Computed values

| compound | symmetry | system | lab value | theory | remark | result |
|---|---|---|---|---|---|---|
| Ca6P2N | P21/c | - | - | r²SCAN+rVV10 | - | average volume of calcium atoms by Bader partitioning 17.1 Å³; average volume of phosphorus atoms by Bader partitioning 42.8 Å³; average volume of nitrogen atoms by Bader partitioning 20.6 Å³ |
| Zr5P2Te4 | #166 | - | - | r²SCAN+rVV10 | - | L* value 74; CIE 1976 a* coordinate 0.00; b* (CIELAB color) 1; C* 1 |
| rutile SnO2 | P42/mnm | As substituting for O, 12.5% As | undoped SnO2 (rutile, P42/mnm): band gap 3.8 eV (powder, UV-vis-NIR diffuse reflectance) | r²SCAN+D3(BJ) | - | calculated largest gap near EF 0.469 eV; calculated gap between the highest occupied and lowest unoccupied levels 0.000 eV |
| In2O(AsO4) | #2 | p-type transport | - | r²SCAN with spin–orbit coupling | - | maximum power factor divided by relaxation time at 300 K 13 ×10¹⁰ W/(m K² s); maximum power factor divided by relaxation time at 600 K 22 ×10¹⁰ W/(m K² s); maximum power factor divided by relaxation time at 900 K 25 ×10¹⁰ W/(m K² s) |
| TlNpTiO6 | #149 | - | - | HSE06 | - | calculated lowest direct bandgap 2.34 eV; bandgap calculated with spin–orbit coupling (SOC) 1.99 eV; calculated minimum direct band gap with spin-orbit coupling 2.05 eV |
| MgMo2O7 | P21/c | (100) surface, ending in O over O and Mo, from the bulk band edges | - | HSE06 | - | surface ionization potential 10.4 eV |
| Hf3Ru3Ge2Si | #189 | - | - | r²SCAN | - | absolute value of eQV_zz/h at the ruthenium nucleus 18.7 MHz; highest nuclear quadrupole resonance frequency of ruthenium 5.36 MHz; main component Vzz of the EFG tensor at Ge -2.33 ×10²¹ V/m²; Ge quadrupolar asymmetry parameter ηQ 0.00; absolute value of eQV_zz/h at the germanium nucleus 11.1 MHz; highest nuclear quadrupole resonance frequency of germanium 1.84 MHz |
| VO | Pmmn | at 300 K | - | r²SCAN+U | - | force from third-order IFCs as % of that from second-order IFCs at classical thermal displacements 17; percentage of the inverse lifetime of heat-carrying phonons due to four-phonon collisions 6; 100 × κC/(κP + κC) 0.00 |
| HfB12 | Fm-3m | element: Hf | - | r²SCAN, harmonic | - | minimum optical phonon frequency at q = 0 (r2SCAN, imaginary given as negative) 162 cm^-1; highest q = 0 phonon frequency from the analytic part of the r2SCAN dynamical matrix 1112 cm^-1; lowest cell-doubling phonon frequency (r2SCAN, negative if imaginary) 50 cm^-1; largest-magnitude imaginary frequency in the r2SCAN phonon spectrum (shown as negative, 0 if none) 0 cm^-1; highest frequency in the r²SCAN phonon dispersion 1112 cm^-1; average phonon frequency ⟨ω⟩ calculated with r2SCAN 636 cm^-1 |
| ZnInGaO4 | #160 | P_{In} defect, in the growth regime where the defect forms most readily | - | r²SCAN with HSE06 band edges | further charges may be stable | midgap formation energy 1.08 eV |
| CdInPS | #160 | - | - | r²SCAN+rVV10 and r²SCAN | - | frequency of the strongest IR mode 267 cm^-1; integrated intensity of the strongest infrared absorption band 473 km/mol; total infrared intensity 1381 km/mol; highest polar longitudinal optical phonon frequency 348 cm^-1 |
| BiAlS3 | #11 | - | - | r²SCAN | - | calculated lowest direct bandgap 1.784 eV |
| Na3PmAc2Te6 | #12 | - | - | r²SCAN+rVV10 shifted to the HSE06 gap | - | principal refractive index at 589 nm (axis inclined 36° to c) 2.70; RI at 589 nm (vibration direction 47° from a) 2.88; nb(589 nm) 2.88 |
| TiNbAl6 | #123 | - | - | r²SCAN | - | main component Vzz of the EFG tensor at Ti -2.49 ×10²¹ V/m²; Ti quadrupolar asymmetry parameter ηQ 0.00; absolute value of eQV_zz/h at the titanium nucleus 14.8 MHz; highest nuclear quadrupole resonance frequency of titanium 3.18 MHz; main component Vzz of the EFG tensor at Nb -7.89 ×10²¹ V/m²; Nb quadrupolar asymmetry parameter ηQ 0.00 |
| ReTeS | F-43m | at 600 K | - | r²SCAN | - | lattice contribution to the thermal conductivity 6.2 W m⁻¹ K⁻¹; κ_lat without phonon-isotope scattering 6.3 W m⁻¹ K⁻¹; phonon thermal conductivity for a grain size of 100 nm 3.7 W m⁻¹ K⁻¹; lattice component of thermal diffusivity 3.3 mm²/s; constant-volume volumetric heat capacity ρc_v 1.86 MJ/(m³ K); specific-heat-weighted anharmonic phonon linewidth in percent of frequency 0.70 |
| Ag3MgF6 | #14 | - | - | r²SCAN shifted to the HSE06 gap | - | RI (long-wavelength limit) 1.99; electronic part of the relative permittivity (εel) 3.96; n at 589 nm 1.69; long-wavelength birefringence 0.425; refractive-index anisotropy at 589 nm 0.116; photon energy hν at the 1 per micron onset of direct absorption 1.66 eV |